First-principles data

r2SCAN meta-GGA gives Co3Fe4Rh (P4/mmm) a rigidity modulus of 104 GPa, a Young's modulus of 266 GPa, a ν of 0.28, a volumetric mass density of 8.72 g/cm³, a K of 200 GPa and an elastic anisotropy (universal index) of 0.61.
r²SCAN+U+rVV10 gives C3H7CoNO7 (P2_12_12_1) a nitrogen electric field gradient (V_zz) of 8.83 ×10²¹ V/m², an asymmetry parameter of the electric field gradient at N of 0.13, a modulus of the nitrogen nuclear quadrupole coupling e²Qq/h of 4.36 MHz, a position of the highest-frequency peak in the nitrogen NQR spectrum of 3.42 MHz, a cobalt electric field gradient (V_zz) of 10.4 ×10²¹ V/m² and an asymmetry parameter of the electric field gradient at Co of 0.22.
r²SCAN+rVV10 gives CoAl(110) on Sc2O3(110) (bixbyite structure) (remark: this method failed a lab check: a work of adhesion's change between two substrates) a W_sep of 1.23 J/m², a work of adhesion (limited to the metal's work of cohesion) of 1.23 J/m² and a θ_c of 123 deg.
rVV10 gives Br4RbSTa (C2) a lowest zone-center optical phonon frequency (negative if imaginary) of 42.64 cm^-1.
r2SCAN meta-GGA predicts that CrPd5 (P-62m) has an ω_p of 4.26 eV, a Fermi velocity v_F (rms) of 2.79 ×10⁵ m/s, a product of electrical resistivity ρ and carrier mean free path λ of 8.96 ×10⁻¹⁶ Ω m², a lowest plasma frequency ω_p of 3.41 eV, a ħω_p (max) of 4.63 eV and a resistivity × MFP along the best axis of 7.60 ×10⁻¹⁶ Ω m².
DFT (PBEsol) gives CsF2Tl (C2/m) a formation energy per atom of -2.17 eV atom⁻¹.
HSE06 + spin-orbit coupling predicts that electrons in Cu2SnSe2S (Cmc21) has a maximum PF/τ at 300 K of 3.5 ×10¹⁰ W/(m K² s), a maximum PF/τ at 600 K of 14 ×10¹⁰ W/(m K² s) and a maximum PF/τ at 900 K of 23 ×10¹⁰ W/(m K² s).
r²SCAN+rVV10 gives BaF2(111) (Fm-3m)/Ir(110) (Fm-3m) (remark: an idealized interface; this method failed its lab check) an inverse interface capacitance (electronic and ionic response) of -1.0 m²/F and an additional equivalent oxide thickness (EOT) including ionic relaxation of -0.3 angstrom.
r²SCAN+U+rVV10 gives aplowite CoSO4·4H2O an E_hull of 0.0 meV per atom and a volumetric mass density of 2.48 g/cm³. Experimentally, it has a density of 2.33 g/cm³ (aplowite).
PET-OMat-S (machine-learned potential) gives FeIrRh3 (Cm) (remark: not the ground state) a formation energy per atom of -0.04 eV atom⁻¹.
HSE06 hybrid DFT gives barium lutetium tantalate (Fm-3m) a volumetric mass density of 8.188 g/cm³, a ⟨d_NN⟩ of 2.206 angstrom, a lattice constant a of 8.384 angstrom and a mean distance d_avg of the 6 nearest atoms from the Ta site of 1.990 angstrom. When Ba2LuTaO6 (Fm-3m) is measured, a = 8.376 Å (diffraction).
r²SCAN + spin-orbit coupling predicts that C28H28Cu2I2N6S2 (P-1) has a r²SCAN bandgap including SOC of 1.42 eV.
vdW-DF-cx gives a neutral Pt antisite on the Bi site in BiPt5Si (P4/mmm) (28-site supercell) (remark: doubtful: the average over energy may be far from the value at the Fermi level itself, and can even change the other way) a density of states within about 0.4 eV of the Fermi energy of 0.493 states/eV per atom.
r²SCAN + spin-orbit coupling predicts that CsF6NaTc (P-31c) has a spin magnetization of 0.19 T.
DFT (PBEsol) predicts that Be2Zn3Se4Te (R3m) (-1% biaxial strain in the (11-20) plane) has a volume per atom of 20.9 Å³/atom.
r2SCAN meta-GGA predicts that NaSH (P21/m) has a sodium electric field gradient (V_zz) of -0.085 ×10²¹ V/m², an asymmetry parameter of the electric field gradient at Na of 0.37, a modulus of the sodium nuclear quadrupole coupling e²Qq/h of 0.213 MHz, a position of the highest-frequency peak in the sodium NQR spectrum of 0.109 MHz, a hydrogen electric field gradient (V_zz) of 2.20 ×10²¹ V/m² and an asymmetry parameter of the electric field gradient at H of 0.01.
r2SCAN meta-GGA predicts that Al2O8PbSi2 (P-3) has a lowest zone-center optical phonon frequency (negative if imaginary) of 63.63 cm^-1.
r²SCAN with HSE06 band edges gives Cu3Be in contact with a-SiO2 (remark: a learned potential made the glass; doubtful) a hole Schottky barrier of 5.168 eV.
HSE06 hybrid DFT predicts that BaF7P (P-1) has a calculated electronic band gap of 8.69 eV.
r2SCAN meta-GGA gives Ga2Ge4Ir4Sr (I-42m) a conduction-band effective mass parallel to the ab plane of 0.70 m0 and an electron effective mass m_e* along the c direction of 0.59 m0.
r²SCAN with HSE06 band edges gives N vacancy in La2NBr2F (Ibam) (in the growth that favours it most) (remark: further charges may be stable) a ΔE_f(q = +3) with the Fermi energy at the VBM of -6.99 eV, a ΔE_f(q = +2) with the Fermi energy at the VBM of -5.56 eV and a ΔE_f(q = +1) with the Fermi energy at the VBM of -3.08 eV.
r²SCAN+rVV10 predicts that I-4 ZnIn2Te4(100) on F-43m InP(110) has a W_sep of 0.453 J/m², a minimum atom–atom distance between film and substrate of 2.48 angstrom and an interfacial dipole energy of 0.268 eV.
r2SCAN meta-GGA predicts that Cl2Cu3O4Sr2 (I4/mmm) (remark: may be too low, without LO-TO splitting) has a maximum phonon wavenumber of 620 cm^-1.
SevenNet-l3i5 (machine-learned potential) gives Ba2Cu3O6Tm (P4/mmm) a bulk modulus K of 90 GPa.